PBEsol with the coupling to phonons run on strontium aluminum silicide (SrAlSi) [P-6m2, No. 187] finished: linear specific heat coefficient = 5.34 mJ/(mol K²); vs experiment: SrAlSi (phase not stated): Sommerfeld coefficient 5.4 mJ/(mol K²)
PBEsol with the coupling to phonons run on auricupride (Cu3Au) finished: linear specific heat coefficient = 3.00 mJ/(mol K²); vs experiment: Sommerfeld coefficient 2.6 mJ/(mol K²) (ordered)
PBEsol with the coupling to phonons run on ditungsten boride (W2B) [Cmcm, No. 63] finished: linear specific heat coefficient = 4.39 mJ/(mol K²); vs experiment: W2B (I4/mcm): Sommerfeld coefficient 5.19 mJ/(mol K²)
PBEsol with the coupling to phonons run on B1 scandium monosulfide finished: linear specific heat coefficient = 4.10 mJ/(mol K²); vs experiment: Sommerfeld coefficient 5.16 mJ/(mol K²) (below 9 K, from the specific heat, on a polycrystal)
PBEsol with the coupling to phonons run on beta-PdBi2 finished: linear specific heat coefficient = 5.56 mJ/(mol K²); vs experiment: Sommerfeld coefficient 7.56 mJ/(mol K²) (β, single crystal, specific heat)
PBEsol with the coupling to phonons run on A15 Ta3Sb finished: linear specific heat coefficient = 3.61 mJ/(mol K²); vs experiment: Sommerfeld coefficient 4.28 mJ/(mol K²) (in a somewhat non-stoichiometric sample, from the heat capacity, on a sintered polycrystal)
PBEsol with the coupling to phonons run on CaCu5-type LaCu5 finished: linear specific heat coefficient = 12.41 mJ/(mol K²); vs experiment: Sommerfeld coefficient 14.4 mJ/(mol K²) (Haucke compound, polycrystal, low-temperature calorimetry)
PBEsol with the coupling to phonons run on Ta-Nb compound TaNb [Pm-3m, No. 221] finished: linear specific heat coefficient = 13.27 mJ/(mol K²); vs experiment: Nb0.5Ta0.5 (alloy, Im-3m): Sommerfeld coefficient 6.3 mJ/(mol K²)